DFT results

1. LaNaP₂S₆ in No. 163: an estimate of Ce³⁺'s light (PBEsol ΔSCF and a learned potential's force constants) predicted Stokes shift ΔS of the Ce³⁺ activator 0.44 eV, estimated FWHM of each of the two Ce³⁺ emission bands at 300 K 262 meV